{"formula": "Pm-3m NbO(100) on Pm-3m NdB6(111)", "xc": "r2SCAN+rVV10", "interface separation energy [J m⁻²]": 2.67, "shortest distance across the interface [Å]": 2.21, "ΔΦ (NbO relative to NdB₆) [eV]": -0.66}
{"formula": "orthorhombic HfP₂S₆", "sg": "Fdd2, orthorhombic", "case": "F(S) defect, Wyckoff site 16b, x = 0.01, y = 0.27, z = 0.33, growth conditions minimizing the defect formation energy", "xc": "r2SCAN+rVV10 with HSE06 band edges", "energy of formation for net charge +1 with the electron chemical potential at the VBM [eV]": 0.27, "energy of formation for net charge 0 with the electron chemical potential at the VBM [eV]": 1.53, "energy of formation for net charge -1 with the electron chemical potential at the VBM [eV]": 2.88}
{"formula": "rhombohedral Al₂Au₄CuSc", "sg": "R-3m, rhombohedral", "xc": "r²SCAN", "Im ε_inter at ħω = 3 eV": 11, "Im ε_inter at ħω = 5 eV": 5.6}
{"formula": "tetragonal Ga₂SrTe₄", "sg": "I422, tetragonal", "xc": "r2SCAN+rVV10", "Pugh ratio (K/G)": 1.60, "vl [km s⁻¹]": 3.17, "S-wave velocity VS [km s⁻¹]": 1.85, "average sound velocity [km s⁻¹]": 2.05, "θ_Debye [K]": 192, "minimum lattice thermal conductivity κ_min [W m-1 K-1]": 0.38}
{"formula": "monoclinic CePb₂Rb₃Se₆", "sg": "C2/m, monoclinic", "xc": "r2SCAN+rVV10", "electronic DOS at the Fermi energy [per eV per atom]": 0.56}
{"formula": "Cu2CdSiTe2S2", "sg": "C2", "case": "at 300 K", "xc": "r²SCAN", "phonon frequency at which cumulative κ_lat reaches 50% of the total [1/cm]": 27, "phonon frequency at which cumulative κ_lat reaches 90% of the total [1/cm]": 50}
{"formula": "hexagonal Al₄Ga₂Ba₃", "sg": "P-6m2, hexagonal", "xc": "r²SCAN", "electronic DOS at the Fermi energy [per eV per atom]": 0.47}
{"formula": "tetragonal VPbO₃", "sg": "P4mm, tetragonal", "case": "for T = 600 K", "xc": "r2SCAN+U", "median mean free path of heat-carrying phonons [nm]": 34, "median group velocity vg of the heat carriers [km s⁻¹]": 2.3, "median τ of heat-carrying phonons [ps]": 16}
{"formula": "Rb2Se2O7", "sg": "C2/c", "xc": "r²SCAN", "net spin moment [μB/atom]": 0.00}
{"formula": "trigonal ordered LiBa₀.₅Ca₀.₅As", "sg": "P-3m1, trigonal", "xc": "PET-OMat-S (machine-learned potential)", "G_Hill [GPa]": 29.40, "VRH-averaged elastic modulus E [GPa]": 70.93, "C11 [GPa]": 84.88, "C12 [GPa]": 18.97, "C13 [GPa]": 23.51, "C33 [GPa]": 62.95}
{"formula": "Zr6PdTe2", "sg": "P-62m", "xc": "r²SCAN", "average imaginary part of the interband relative permittivity (800–2500 nm)": 42}
{"formula": "orthorhombic ZnV₃C", "sg": "Cmcm, orthorhombic", "xc": "r²SCAN", "single-crystal elastic constant C11 [GPa]": 310, "single-crystal elastic constant C12 [GPa]": 131, "single-crystal elastic constant C13 [GPa]": 143, "single-crystal elastic constant C22 [GPa]": 297, "single-crystal elastic constant C23 [GPa]": 88.7, "single-crystal elastic constant C33 [GPa]": 301}
{"formula": "orthorhombic In₂Ir₂B", "sg": "Immm, orthorhombic", "xc": "r²SCAN", "N(EF) including spin-orbit coupling [per eV per atom]": 0.30}
{"formula": "Cmcm BaPd(010) on Pnma BeAl2O4(010)", "xc": "r2SCAN+rVV10 with HSE06 band edges", "remark": "this method failed a lab check: a barrier's change between two metals on one substrate", "ΦBn [eV]": 2.97, "ΦBp [eV]": 5.43}
{"formula": "hexagonal NiSrSb", "sg": "P-6m2, hexagonal", "case": "121Sb Mössbauer spectrum", "xc": "r2SCAN+rVV10", "Sb isomer shift relative to InSb [mm/s]": 1.79}
{"formula": "Nb4MoSn2Si", "sg": "I4/mcm", "xc": "r²SCAN", "CIE L*": 80, "CIELAB a*": 0.00, "b* value": 5, "metric chroma C*ab": 5}
{"formula": "tetragonal PtNi₂Si", "sg": "P4/mmm, tetragonal", "xc": "r²SCAN", "orbital-resolved DOS at EF for Ni 3d (eV⁻¹ per Ni atom)": 0.54, "orbital-resolved DOS at EF for Pt 5d (eV⁻¹ per Pt atom)": 0.27, "orbital-resolved DOS at EF for Si 3p (eV⁻¹ per Si atom)": 0.087}
{"formula": "Rh (001) on top of BeAl₂O₄ (100)", "xc": "r2SCAN+rVV10", "interlayer distance at the interface [Å]": 1.79}
{"formula": "AuCrSe2", "sg": "R3m", "xc": "r2SCAN+rVV10", "atomic volume [A^3/atom]": 20.6}
{"formula": "Nb12CuSn3", "sg": "Pmmm", "xc": "r²SCAN", "bare conduction-electron plasma energy Ep [eV]": 2.69, "unscreened plasma energy (minimum over polarisation directions) [eV]": 2.48, "lowest volume plasmon energy Ep [eV]": 18.88, "Q_LSP (−ε′/ε″) at 633 nm": 0.16, "solar absorptance at zero transmittance [%]": 37, "visible light transmission (VLT) through a 10 nm film [%]": 18}
{"formula": "Cr3MnRh4", "sg": "I4/mmm", "xc": "r²SCAN", "single-crystal elastic constant C11 [GPa]": 263, "single-crystal elastic constant C12 [GPa]": 117, "single-crystal elastic constant C13 [GPa]": 158, "single-crystal elastic constant C33 [GPa]": 254, "single-crystal elastic constant C44 [GPa]": 143, "single-crystal elastic constant C66 [GPa]": 138}
{"formula": "monoclinic C₇H₅MgNO₅", "sg": "P2₁/c, monoclinic", "xc": "r2SCAN+rVV10", "energy separation between the two highest valence bands [eV]": 0.00}
{"formula": "orthorhombic HfGeS₃", "sg": "Pnma, orthorhombic", "case": "for T = 300 K", "xc": "r2SCAN+rVV10", "phonon frequency at which cumulative κ_lat reaches 50% of the total [1/cm]": 52, "phonon frequency at which cumulative κ_lat reaches 90% of the total [1/cm]": 114}
{"formula": "chalcopyrite InCuS₂", "case": "under biaxial strain of +1.5% in the (001) plane", "lab value": "unstrained InCuS2 (I-42d): a = 5.51, c = 11.06 Å (experimental value quoted from Hahn et al.); unstrained InCuS2 (chalcopyrite, I-42d): density = 4.75 g/cm³", "xc": "r²SCAN", "cell length a [Å]": 5.604, "c-axis length [Å]": 10.91, "mass density [g/cm3]": 4.700, "mean nearest-neighbor separation [Å]": 2.364, "shortest In–neighbor distance in the first coordination shell [Å]": 2.498, "maximum first-shell In–neighbour separation r_max [Å]": 2.498}
{"formula": "trigonal Cd₂SrAs₂", "sg": "P-3m1, trigonal", "xc": "r2SCAN+rVV10", "mass density [g/cm3]": 6.04, "decomposition energy (negative if stable) [meV atom⁻¹]": -92, "cohesive energy [eV/atom]": 2.93}
{"formula": "monoclinic ordered Cs₀.₂₅Rb₀.₂₅K₀.₅Br", "sg": "P2/m, monoclinic", "xc": "HSE", "softest optical mode frequency at q = 0 (negative if unstable) [1/cm]": 34.01}
{"formula": "trigonal Eu₂O₂S", "sg": "P-3m1, trigonal", "xc": "r²SCAN", "bare conduction-electron plasma energy Ep [eV]": 0.99, "unscreened plasma energy (minimum over polarisation directions) [eV]": 0.81, "lowest volume plasmon energy Ep [eV]": 13.12, "solar absorptance at zero transmittance [%]": 83, "visible light transmission (VLT) through a 10 nm film [%]": 87, "width of the hyperbolic frequency range [eV]": 0.00}
{"formula": "orthorhombic SnBa₂S₃F₂", "sg": "Pnma, orthorhombic", "xc": "r²SCAN", "κL along the highest-κ direction at 300 K (r2SCAN, BTE) [W m-1 K-1]": 2.99}
{"formula": "monoclinic Ga₂SrSi₂O₈", "sg": "C2/c, monoclinic", "case": "V(O) defect, 8f site at (0.25, 0.38, 0.01), most favorable growth conditions for the defect", "xc": "r2SCAN with HSE06 band edges", "remark": "further charges may be stable", "energy of formation for net charge +1 with the electron chemical potential at the VBM [eV]": -0.39}
{"formula": "monoclinic Ga₆CoO", "sg": "P2₁/c, monoclinic", "xc": "r²SCAN", "remark": "the magnetic order is undecided", "net spin moment [μB/atom]": 0.00}
{"formula": "hexagonal ordered MgTe₀.₅Se₀.₅", "sg": "P6₃/mmc, hexagonal", "xc": "r2SCAN+rVV10", "shear elastic modulus [GPa]": 35, "Young's modulus (Y) [GPa]": 87}
{"formula": "hexagonal Hf₄SnC₂Bi", "sg": "P-6m2, hexagonal", "xc": "r²SCAN", "resistivity–mean free path product along the worst axis [×10⁻¹⁶ Ω m²]": 56.9}